Calculated properties

We ran DD-RSH-CAM on Mg2PN3 (Cmc21) (atoms: as cut) and found that its calculated fundamental gap at the DD-RSH-CAM level is 6.06 eV. Measurements on it find a band gap of 5.0 eV (powder, diffuse reflectance).